DFT results

PBEsol ΔSCF, scaled to measurement predicts that Cs2NaYH6 [No. 225] has an estimated lowest 4f→5d absorption energy of Ce³⁺ of 2.45 eV.
r²SCAN+U ΔSCF, scaled to measurement gives CaLa2SnO6 [R-3] an estimated lowest 4f→5d absorption energy of Ce³⁺ of 3.97 eV.
PBEsol ΔSCF, scaled to measurement predicts that CaLaAlSiN4 [P21] has an estimated lowest 4f→5d absorption energy of Ce³⁺ of 2.33 eV.